DFT results

Experimentally, CsI3 (Pnma) has a standard entropy of 235.2 J/(mol K) (298.15 K, National Bureau of Standards evaluation of measurements). We ran PBEsol, harmonic on cesium triiodide (CsI3) (R3̄m, No. 166) (element: Cs) and found that its ω_upper/ω_lower for the first phonon band gap (PBEsol, 1 if none) is 1.7, its E_ZPE from PBEsol phonons is 10.8 meV atom⁻¹, its vibrational contribution to the entropy at T = 298 K from DFT-PBEsol is 246.0 J/(mol K), its constant-volume heat capacity at 298 K (PBEsol, harmonic approximation) is 98.8 J/(mol K), its Cs-projected mean phonon frequency from PBEsol is 36 cm^-1 and its one-dimensional root mean square displacement of cesium atoms at 298 K (PBEsol) is 0.270 angstrom. In experiments on Mg2Si (Fm-3m), the standard entropy is 18 cal/(mol K) (298 K). We ran PBEsol, harmonic on cubic magnesium silicide (Mg2Si) and found that its ω_upper/ω_lower for the first phonon band gap (PBEsol, 1 if none) is 1, its E_ZPE from PBEsol phonons is 41.7 meV atom⁻¹ and its vibrational contribution to the entropy at T = 298 K from DFT-PBEsol is 77.1 J/(mol K).